[r2SCAN+D3(BJ)] C14H8N2Se3 (space group Pca21) (remark: doubtful: the cell isn't fully relaxed): mean atomic volume = 12.0 Å^3/atom; vs observed: volume = 12.67 Å³/atom (296 K, diffraction)
[HSE06] CaNiOS (space group Cmc21) (remark: doubtful: it relaxed to a cell whose proportions differ from the given one's by over 8%): mean atomic volume = 15.9 Å^3/atom
[MACE-MPA-0 (machine-learned potential)] silver lanthanum molybdate (space group I-4, #82), at 10 GPa: mean atomic volume = 13.1 Å^3/atom
[PET-OMAD-S (machine-learned potential)] Y3LaS6 (space group P2_1/m, #11): mean atomic volume = 23.4 Å^3/atom
[PBEsol] Cu2RhIrMo4 (space group P4/mmm, #123): mean atomic volume = 13.9 Å^3/atom
[r2SCAN] InMnYS3 (space group Cmcm, #63): mean atomic volume = 24.7 Å^3/atom
[PET-OMAD-S (machine-learned potential)] In3GaP4 (space group Pmn2_1, #31): mean atomic volume = 24.0 Å^3/atom
[SevenNet-0 (machine-learned potential)] Sr3BaO4 (space group Pm-3m, #221), +1% equibiaxial strain in (001): mean atomic volume = 19.1 Å^3/atom
[r2SCAN] Sc2YGe6SbTe12 (space group P-1, #2): mean atomic volume = 30.5 Å^3/atom
[r2SCAN] LuNaO2 (space group R-3m, #166): mean atomic volume = 13.1 Å^3/atom
[r2SCANh] wurtz-stannite MgCu2SiSe4: mean atomic volume = 22.0 Å^3/atom; vs observed: volume = 21.98 Å³/atom (293 K, diffraction)
[BEEF-vdW] In2Al2PAsSb2 (space group Cm, #8), -1.5% uniaxial deformation along [100]: mean atomic volume = 29.0 Å^3/atom
[r2SCAN] tetragonal BaC2 (space group I4/mmm): mean atomic volume = 23.1 Å^3/atom
[PBEsol] Al3Cu2Pt (space group P4/mmm, #123): mean atomic volume = 13.4 Å^3/atom
[r2SCAN+rVV10] Na3AsSe3 (space group P2_13, #198): mean atomic volume = 24.4 Å^3/atom
[r2SCAN] HfTa4Mn5 (space group P4/mmm): mean atomic volume = 14.4 Å^3/atom
[r2SCAN] Zn3WZr4 (space group P4/mmm, #123): mean atomic volume = 18.6 Å^3/atom
[rev-vdW-DF2] VTe3 (space group Cmcm), at 1 GPa: mean atomic volume = 24.2 Å^3/atom
[r2SCAN] Al15Au3Cu2Y5 (space group I4mm, #107): mean atomic volume = 18.9 Å^3/atom
[r2SCAN] FePd7 (space group I4/mmm): mean atomic volume = 14.7 Å^3/atom
[r2SCAN+rVV10] AcI2Cl (space group Cmcm, #63): mean atomic volume = 38.9 Å^3/atom
[r2SCAN] scheelite-type yttrium orthovanadate, -1% uniaxial deformation along [001]: mean atomic volume = 11.7 Å^3/atom; vs observed: unstrained YVO4 (I41/amd): volume = 13.28 Å³/atom (diffraction)
[r2SCAN] GaS2H (space group Pna2_1, #33): mean atomic volume = 19.5 Å^3/atom
[r2SCAN+rVV10] Hg4PtCl2 (space group I4/mmm, #139): mean atomic volume = 28.4 Å^3/atom